Calculated properties

[r²SCAN] Ba3Ca2Si2N6 (space group C2/c), evaluated at temperature T = 600 K: median mean free path Λ of thermal energy carriers = 12 nm, median v_g (heat carriers) = 2.4 km/s, median τ of heat-carrying phonons = 5.0 ps
[r²SCAN] Hf2C (space group Fd-3m): transition temperature T_c calculated with μ* set to 0.10 = 0.00 K, transition temperature T_c calculated with μ* set to 0.16 = 0.00 K
[r2SCAN with spin–orbit coupling] CsRbGa3 (space group I4/mmm): spin-splitting energy ΔE (VB) = 0.00 meV, VB spin-splitting coefficient α = 0.00 eV Å, SOC-induced conduction-band spin splitting = 0.00 meV, conduction-band spin-splitting coefficient α = 0.00 eV Å
[r2SCAN with spin–orbit coupling] CoNi4Ru (space group C2/m): orbital magnetic moment of cobalt with spins along the b axis = 0.074 μB
[r2SCAN+rVV10] CsAg2ReBr8 (space group P-1): Ag 4d partial density of states at the Fermi level per eV per Ag atom = 0.34, Re 5d partial density of states at the Fermi level per eV per Re atom = 0.73, Br 4p partial density of states at the Fermi level per eV per Br atom = 0.34
[r²SCAN] Na2S2O7 (sodium pyrosulphate) (space group P-1): average volume per atom = 12.7 Å3/atom [experimental value: volume = 12.47 Å³/atom (diffraction)]
[r2SCAN+rVV10] Mg3HgSe4 (space group P-43m), self-trapped hole: energy gain of the trapped state over the delocalized state = 0.07 eV, energy level above the valence band maximum = 0.85 eV, distortion energy E_dist = 0.78 eV
[r²SCAN] NbMnFeSi (space group F-43m): number of electrons in occupied 4d states per Nb atom = 4.3, occupied Nb 4d band center relative to the valence band maximum = -3.33 eV, number of electrons in occupied 3d states per Mn atom = 6.1, occupied Mn 3d band center relative to the valence band maximum = -1.54 eV, number of electrons in occupied 3d states per Fe atom = 7.0, occupied Fe 3d band center relative to the valence band maximum = -1.95 eV
[r2SCAN+D3(BJ)] Hf3Te2Se4 (space group Pm): E_mix (ref. HfSe2 and HfTe2, both R-3m) = 9.963 meV per atom
[r²SCAN] CoNi5 (space group P4/mmm), uniaxially strained by -0.8% along [110] (remark: without LO-TO splitting): highest-frequency Γ mode without LO–TO splitting = 296 cm⁻¹
[r2SCAN+rVV10] RbLiAg2Br4 (space group I222): hole eff. mass (b direction) = 0.60 m_e, effective mass of holes in the a direction = 0.61 m_e, hole effective mass along [001] = 1.2 m_e
[r2SCAN+rVV10] Sr8PtN4 (space group R-3m): calculated E_g (with SOC) = 0.00 eV
[r2SCAN+D4] Mg2KInS4 (space group I-42m) (remark: doubtful): directionally averaged hole effective mass (harmonic mean) = 1.133 m_e
[r²SCAN] Zr2N (space group P42/mnm) (remark: without LO-TO splitting): highest-frequency Γ mode without LO–TO splitting = 540 cm⁻¹
[r²SCAN] NaBN2H6 (sodium hydrazinidoborane) (space group P21/c): mean onsite force constant of the sodium atoms = 43 N/m, mean onsite force constant of the boron atoms = 495 N/m, mean onsite force constant of the nitrogen atoms = 661 N/m, mean onsite force constant of the hydrogen atoms = 202 N/m
[r2SCAN+rVV10] C6H13ClN2 (space group Cmc21): calculated bandgap energy = 5.15 eV